First-principles data

LDA predicts that SrCaNI (R-3m) (remark: without LO-TO splitting) has a highest zone-center phonon of 462 cm-1. MACE-MPA-0 (machine-learned potential) predicts that V5Cu (Cmmm) (remark: without LO-TO splitting) has a highest zone-center phonon of 229 cm-1. r²SCAN gives Pb₃Zn₂Se₂Te₃ (R3m) (remark: without LO-TO splitting) a highest zone-center phonon of 188 cm-1. GFN1-xTB (tight binding) predicts that Ge₅Si₃ (Cm) ((010) biaxial strain, ε = -1%) (remark: without LO-TO splitting) has a highest zone-center phonon of 339 cm-1. SOGGA predicts that Mg₃Cu₄Sn (I4/mmm) (remark: without LO-TO splitting) has a highest zone-center phonon of 304 cm-1. r2SCAN+D4 predicts that LiAg₂Ga₃O₆ (C2/m) (remark: without LO-TO splitting) has a highest zone-center phonon of 698 cm-1. PET-OMAD-S (machine-learned potential) gives In₃N₂P (I4̄m2) (remark: without LO-TO splitting) a highest zone-center phonon of 484 cm-1. PBEsol gives Ba₂Ca₂InGa₃Al₄ (I4mm) (remark: without LO-TO splitting) a highest zone-center phonon of 267 cm-1. PBEsol predicts that A15 V₃Ge (Pm3̄n) (uniaxial [001] strain of -1%) (remark: without LO-TO splitting) has a highest zone-center phonon of 290 cm-1. r²SCAN gives Mg₆CrN₅ (P6₃/mcm) (remark: has imaginary modes; without LO-TO splitting) a highest zone-center phonon of 886 cm-1. GAM predicts that TiSi3C4 (P3m1) (remark: without LO-TO splitting) has a highest zone-center phonon of 857 cm-1. PBEsol predicts that TaWO₅ (C2/c) (remark: without LO-TO splitting) has a highest zone-center phonon of 932 cm-1. r²SCAN gives BiMg₂ScO₆ (R3) (remark: without LO-TO splitting) a highest zone-center phonon of 645 cm-1. PBEsol+D3(BJ) gives AgCN (P6mm) (remark: doubtful: it relaxed to a cell whose proportions differ from the given one's by over 8%; without LO-TO splitting) a highest zone-center phonon of 2250 cm-1. In the lab, AgCN (R3m) shows a highest zone-centre phonon of 2164 cm⁻¹ (powder, infrared spectroscopy). rVV10 gives 1T-ZrTe2 (P-3m1) (+4.5% uniaxial strain along [1-100], other dimensions held) (remark: without LO-TO splitting) a highest zone-center phonon of 193 cm-1. PBEsol predicts that Cd₂LuPt (Cmcm) (remark: without LO-TO splitting) has a highest zone-center phonon of 159 cm-1. r²SCAN gives wurtz-stannite Cu₂ZnSiS₄ (remark: without LO-TO splitting) a highest zone-center phonon of 516 cm-1. r2SCAN+rVV10 gives Cd₂SnSiAs₄ (I4̄) (remark: without LO-TO splitting) a highest zone-center phonon of 377 cm-1. r2SCAN+D3(BJ) gives C8H5ClN4 (P-1) (at 4.5 GPa) (remark: without LO-TO splitting) a highest zone-center phonon of 3262 cm-1. PBEsol predicts that Al₂NP (P3m1) (at 1.5 GPa) (remark: without LO-TO splitting) has a highest zone-center phonon of 730 cm-1. PBEsol+U gives Ruddlesden-Popper Sr₂MnO₄ (remark: without LO-TO splitting) a highest zone-center phonon of 526 cm-1. r²SCAN gives rhombohedral KNbO₃ ((112̄0) biaxial strain, ε = -1%) (remark: without LO-TO splitting) a highest zone-center phonon of 584 cm-1. In experiments on unstrained KNbO3 (R3m), the highest zone-centre phonon is 600 cm⁻¹ (A1(TO) frequency). r2SCAN+D3(BJ) predicts that RuO4 (C2/c) (at 3 GPa) (remark: without LO-TO splitting) has a highest zone-center phonon of 997 cm-1. r2SCAN+rVV10 gives Cs₂SeBr₄Cl₂ (I4/mmm) (remark: without LO-TO splitting) a highest zone-center phonon of 247 cm-1. r²SCAN gives BeZn₂Te₃ (P3m1) (at 0.5 GPa) (remark: without LO-TO splitting) a highest zone-center phonon of 466 cm-1. PBEsol predicts that In5B2AsSb6 (R3m) (remark: without LO-TO splitting) has a highest zone-center phonon of 569 cm-1. vdW-DF3-opt2 gives Ca₂ScNbO₆ (R3̄) (remark: without LO-TO splitting) a highest zone-center phonon of 797 cm-1. r2SCAN+rVV10 predicts that Au₂Bi₂O₂SSe (P4mm) (remark: without LO-TO splitting) has a highest zone-center phonon of 421 cm-1. r²SCAN predicts that BaCa(O2)2 (P-1) (remark: without LO-TO splitting) has a highest zone-center phonon of 930 cm-1. HSE06 gives RuAl2 (Fm-3m) (remark: without LO-TO splitting) a highest zone-center phonon of 330 cm-1. HSE06 predicts that Hf₂Ge (I4/mcm) (remark: without LO-TO splitting) has a highest zone-center phonon of 253 cm-1. r²SCAN predicts that BaCa₄Co₂N₄ (P4/ncc) (remark: without LO-TO splitting) has a highest zone-center phonon of 741 cm-1.